Computed values

Ba₃In₂PaO₉ (P3̄m1)
functional: hybrid DFT (HSE06)
sizes of the largest moments within atomic spheres (O): 0.25 μB

indium monotelluride (InTe) (Fm3̄m)
functional: CHGNet 0.3.0 (machine-learned potential)
volume: 31 Å³/atom
expt.: volume = 29.22 Å³/atom (diffraction)